First-principles data

* Hf3Pd2Ni2P4 [#6]: PBEsol+DMFT Sommerfeld coefficient γ 3.44 mJ/(mol K²)
* full-Heusler VMn2Si, external pressure of 7.5 GPa: PBEsol+DMFT Sommerfeld coefficient γ 10.656 mJ/(mol K²)
* MgZrPdZn [#216]: PBEsol+DMFT Sommerfeld coefficient γ 4.280 mJ/(mol K²)
* RuO2 [#136], (001)-plane biaxial strain: -2.25%, cell clamped out of plane: PBEsol+DMFT Sommerfeld coefficient γ 10.587 mJ/(mol K²); vs measured: RuO2 (P42/mnm): Sommerfeld coefficient = 5.13 mJ/(mol K²) (from 1.1 to 10 K, from the heat capacity, on a single crystal)